{"compound": "MnO (manganese(II) oxide)", "space_group": "Pm-3n", "method": "r2SCAN+U", "density [g cm⁻³]": 3.61, "decomposition energy ΔEd (compound minus competing phases) [meV atom⁻¹]": 101, "experiment": "MnO (Fm-3m): density = 5.37 g/cm³ (296 K)"}
{"compound": "TaBiK2O6", "space_group": "R-3m", "system": "gap: HSE06, wavelength: 589, thickness: 500", "method": "r2SCAN with independent particles and HSE06's gap, at long wavelengths", "independent-particle refractive index in the long-wavelength limit": 2.25, "zero-frequency birefringence at the independent-particle level": 0.032}
{"compound": "LiCo2S2", "space_group": "P-4m2", "method": "DFT-r2SCAN", "heat of formation [eV per atom]": -0.65}
{"compound": "GaIn4Ni3", "space_group": "R-3m", "method": "DFT-r2SCAN", "compression modulus [GPa]": 106}
{"compound": "Al2MgTe4", "space_group": "I-4", "method": "HSE06 with spin-orbit coupling", "HSE06 direct–fundamental gap difference including SOC [eV]": 0.04, "HSE06 band gap reduction due to spin-orbit coupling [eV]": 0.28}
{"compound": "Gd2Ba2O5", "space_group": "R-3m", "method": "DFT-r2SCAN", "density [g cm⁻³]": 7.21, "cohesive energy (E_coh) [eV per atom]": 6.19}
{"compound": "AlLuB4", "space_group": "Cmmm", "method": "r2SCAN+rVV10", "cell volume per atom [Å^3/atom]": 9.7, "experiment": "volume = 9.88 Å³/atom (298 K, diffraction)"}
{"compound": "TaRhSr2O6", "space_group": "P21/c", "method": "DFT-r2SCAN", "density [g cm⁻³]": 7.37, "decomposition energy ΔEd (compound minus competing phases) [meV atom⁻¹]": -33, "cohesive energy (E_coh) [eV per atom]": 6.15}
{"compound": "NiCuRu2", "space_group": "P3m1", "method": "DFT-PBEsol", "directionally averaged resistivity–mean free path product [10⁻¹⁶ Ω m²]": 6.942, "ρ0λ within the basal plane [10⁻¹⁶ Ω m²]": 6.409, "out-of-plane (c-axis) ρλ product [10⁻¹⁶ Ω m²]": 8.328, "ν_VRH": 0.316, "longitudinal wave velocity of the polycrystalline aggregate [km s⁻¹]": 5.971, "transverse acoustic velocity vT in polycrystalline form [km s⁻¹]": 3.095}
{"compound": "HgNa2Se2", "space_group": "I4/mmm", "method": "DFT-PBEsol", "heat of formation [eV per atom]": -0.69}
{"compound": "ZnCd2Ge3O9", "space_group": "P-3", "method": "an optimally tuned hybrid with spin-orbit coupling", "calculated energy band gap [eV]": 4.34}
{"compound": "Pb3S2Br2", "space_group": "R-3m", "method": "r2SCAN+rVV10", "density [g cm⁻³]": 6.74, "decomposition energy ΔEd (compound minus competing phases) [meV atom⁻¹]": 26, "cohesive energy (E_coh) [eV per atom]": 3.44}
{"compound": "La2Si6O15", "space_group": "P63/m", "method": "DFT-r2SCAN", "density [g cm⁻³]": 3.59, "decomposition energy ΔEd (compound minus competing phases) [meV atom⁻¹]": 38, "cohesive energy (E_coh) [eV per atom]": 6.62}
{"compound": "wurtzite aluminum antimonide", "system": "applied [11-20]–[0001] shear of +3%", "method": "DFT-PBE", "calculated energy band gap [eV]": 0.89, "experiment": "unstrained AlSb (zincblende, F-43m): band gap = 1.6 eV (0 K)"}
{"compound": "PbPS3", "space_group": "P21/c", "method": "DFT-PBE", "magnetic moment [Bohr magnetons per atom]": 0.00}
{"compound": "Li2GeO3", "space_group": "Aem2", "method": "DFT-r2SCAN", "density [g cm⁻³]": 3.39, "cohesive energy (E_coh) [eV per atom]": 4.70, "experiment": "Li2GeO3 (Cmc21): density = 3.53 g/cm³ (294 K)"}